DFT results

r2SCAN with HSE06 band edges run on Sr2Zr7O16 (R-3), Zr on Sr's site (remark: further charges may be stable) finished: (+2/0) defect level above the top of the valence band = 4.29 eV, (+2/0) defect level below the bottom of the conduction band = 1.38 eV
HSE06+D3 run on orthorhombic NaIn2GaSe3 (Pnnm, No. 58) finished: calculated smallest valence-to-conduction band separation at the same k-point = 1.44 eV, calculated band gap with SOC = 1.36 eV, theoretical density = 5.48 g/cm3, decomposition energy ΔE_d (compound minus competing phases) = 21 meV/atom
PBEsol run on rhombohedral CaZrO3 (R3c, No. 161) finished: mean atomic volume = 13 Å3/atom; vs measured: CaZrO3 (Pm-3m): volume 12.99 Å³/atom (diffraction)
r2SCAN run on ZrNb3(PO4)6 (R3) finished: average volume of zirconium atoms by Bader partitioning = 10.0 Å³, average volume of niobium atoms by Bader partitioning = 9.3 Å³, average volume of phosphorus atoms by Bader partitioning = 2.8 Å³, average volume of oxygen atoms by Bader partitioning = 16.7 Å³
HSE06 run on triclinic C34H44 (P-1, No. 2) finished: calculated smallest valence-to-conduction band separation at the same k-point = 2.08 eV, calculated band gap with SOC = 2.08 eV
r2SCAN run on Y0.25Gd1.75WO6 (P2_12_12_1, No. 19), configurationally random alloy finished: mean magnitude of m_s(Gd) inside atomic spheres = 6.86 μ_B
HSE06 run on monoclinic NaLiZrSe3 (C2/m, No. 12), biaxially strained by -1.6% in the (001) plane (remark: without LO-TO splitting) finished: ω_max(Γ) = 291 cm⁻¹
r2SCAN with HSE06 band edges run on trigonal BaGeTeO6 (P312, No. 149), O vacancy defect (remark: further charges may be stable) finished: zero-phonon energy for electron capture at a centre of charge +1 = 2.63 eV, relaxation energy for electron capture in charge state +1 = 1.43 eV, average phonon energy for electron capture in charge state +1 = 54 meV, HR factor S, lower limit (e⁻ capture, charge state +1) = 26.2, classical barrier for electron capture by multiphonon emission at a center of charge +1 = 0.25 eV, PL peak position for radiative electron capture by the +1 charge state = 1.20 eV
r2SCAN with spin–orbit coupling run on monoclinic SrAs3 (C2/m, No. 12), conduction electrons (remark: The undoped crystal's own electrons and holes change the coefficient by 10 μV/K or more up to 10²⁰ per cm³ at 300 K, up to 10²⁰ at 600 K and up to 10²⁰ at 900 K, and the second set's often at heavier doping and lower temperature too. Those values, of which some even have their sign reversed, hang on the overlap, and on giving electrons and holes the same relaxation time. r2SCAN can close a real gap) finished: Seebeck coefficient at room temperature and a carrier concentration of 1e+18 cm⁻³ = 16 uV/K, Seebeck coefficient at room temperature and a carrier concentration of 1e+19 cm⁻³ = 14 uV/K, Seebeck coefficient at room temperature and a carrier concentration of 1e+20 cm⁻³ = -13 uV/K, Seebeck coefficient at room temperature and a carrier concentration of 1e+21 cm⁻³ = -36 uV/K
r2SCAN run on Ta4CP2 (P-62m) finished: mean ε2 over 800–2500 nm (interband only, no Drude term) = 43
r2SCAN+rVV10 run on RbAcSe2 (R-3m) finished: calculated smallest valence-to-conduction band separation at the same k-point = 3.01 eV, calculated band gap with SOC = 2.67 eV
r2SCAN run on rhombohedral SrEu2V2O8 (R-3m, No. 166) finished: shortest V–O distance = 1.70 Å, shortest Eu–O distance = 2.37 Å, shortest Sr–O distance = 2.60 Å
r2SCAN with HSE06 band edges run on β-NaGaO2, substitutional Mg on the Ga site, at the chemical potential limit most favorable to the defect (remark: further charges may be stable) finished: E_f(q = +2, E_F = E_VBM) = 1.47 eV, E_f(q = +1, E_F = E_VBM) = 1.68 eV, E_f(q = -1, E_F = E_VBM) = 3.33 eV
r2SCAN run on ZrTa2B6 (P6/mmm) finished: net magnetization = 0.0 μB/atom
r2SCAN run on rhombohedral Cs2Zr(IO3)6 (R-3, No. 148) finished: E(VB) − E(VB−1) = 0.16 eV
r2SCAN run on monoclinic KNdW2O8 (C2/m, No. 12) finished: maximum local spin moment = 2.666 μ_B
r2SCAN run on orthorhombic CaGe2O5, (201) surface, outermost layer O, subsurface CaGe2O2, from the bulk band edges finished: surface electron affinity χ = 3.8 eV
r2SCAN run on monoclinic Mn2CuAl3 (C2/m, No. 12) finished: shear modulus G = 74 GPa, modulus of elasticity = 180 GPa
PBEsol run on tetragonal YHf2NbO8 (I-4m2, No. 119) finished: average electron effective mass = 0.74 m_e
PBEsol run on SnTiSe4 (P-42c), on the lattice of SnGeSe4 finished: power reflection coefficient at 589 nm = 38.09 %, refractive index n (λ = 589 nm) = 3.666, optical extinction coefficient at a wavelength of 589 nm = 1.383, refractive index n (λ = 193 nm) = 1.532, optical extinction coefficient at a wavelength of 193 nm = 1.565
PBEsol run on tetragonal PdAuSn4 (P4/mmm, No. 123) finished: mean atomic volume = 23 Å3/atom
r2SCAN+rVV10 run on rhombohedral Sb2TeS2 (R3m, No. 160) finished: pressure coefficient of the highest-frequency mode = 3.0 cm-1/GPa, Grüneisen constant of the highest-frequency vibration = 0.39, minimum of −∂ln ω_i/∂ln V over modes with ω_i ≥ 50 cm-1 = 0.04, K_0 = 33 GPa
r2SCAN run on CdP4 (P21/c) (remark: without LO-TO splitting) finished: ω_max(Γ) = 479 cm⁻¹
r2SCAN run on cubic ScB12, B_Sc–Sc_B double antisite, charge: 0 (remark: ends as another defect, in which an exchanged atom lies far from the site that it was given) finished: ΔE for site exchange of a nearby atom pair = 6.45 eV